| crystal | symmetry | system | theory | remark | result | measured |
|---|---|---|---|---|---|---|
| (100) Zr3CoBi surface | P2_1/m | film 13.5 angstroms in thickness | HSEsol | doubtful: it includes the strain energy of another functional's geometry | E_surf 1.19 J m-2 | - |
| (10-11) palmierite-type Sr3V2O8 surface | - | - | DFT-r2SCAN | about 1.9 eV more on a face of like energy; the crystal distorts in a learned potential | surface semilocal EA 1.18 eV; surface semi-local DFT ionization potential (IP) 5.28 eV | - |
| Cs2Cu3IrF12 | R-3m | - | DFT-r2SCAN | - | effective hole mass parallel to the ab plane 20 m0; m*h,∥c 4.7 m0 | - |
| TiTeH2 | R-3m | - | optB88-vdW | - | ΔHf -0.42 eV/atom | - |
| Na3As-type Li3P | - | free holes | r2SCAN + spin-orbit coupling | The undoped crystal's own electrons and holes change the coefficient by 10 μV/K or more up to 10¹⁸ per cm³ at 900 K, and the second set's often at heavier doping and lower temperature too. Those values hang on the gap, and on giving electrons and holes the same relaxation time. r2SCAN usually makes a gap too narrow. HSE06 gives these bands a gap of 1.28 eV | S (900 K, doping 1e+18 cm⁻³) 658 μV/K; S (900 K, doping 1e+19 cm⁻³) 516 μV/K; S (900 K, doping 1e+20 cm⁻³) 320 μV/K; S (900 K, doping 1e+21 cm⁻³) 138 μV/K | - |
| La4Sn2N | P21/m | - | DFT-r2SCAN | - | occupation n_5d per La atom 1.8; La 5d-band center vs. EF (occupied states) -2.12 eV; occupation n_4f per La atom 0.2; La 4f-band center vs. EF (occupied states) -1.95 eV; occupation n_5s per Sn atom 1.4; Sn 5s-band center vs. EF (occupied states) -6.89 eV | - |
| Cu2Al | Cmcm | - | DFT-PBEsol | - | density of states within about 0.2 eV of the Fermi energy 0.292 states/eV per atom; directionally averaged bare plasma frequency 7.809 eV; directionally averaged resistivity–mean free path product 8.205 10⁻¹⁶ Ω m² | - |
| mullite-type Bi2Al4O9 | - | - | DFT-r2SCAN | - | V/N 11.9 A^3/atom | volume = 11.91 Å³/atom (diffraction) |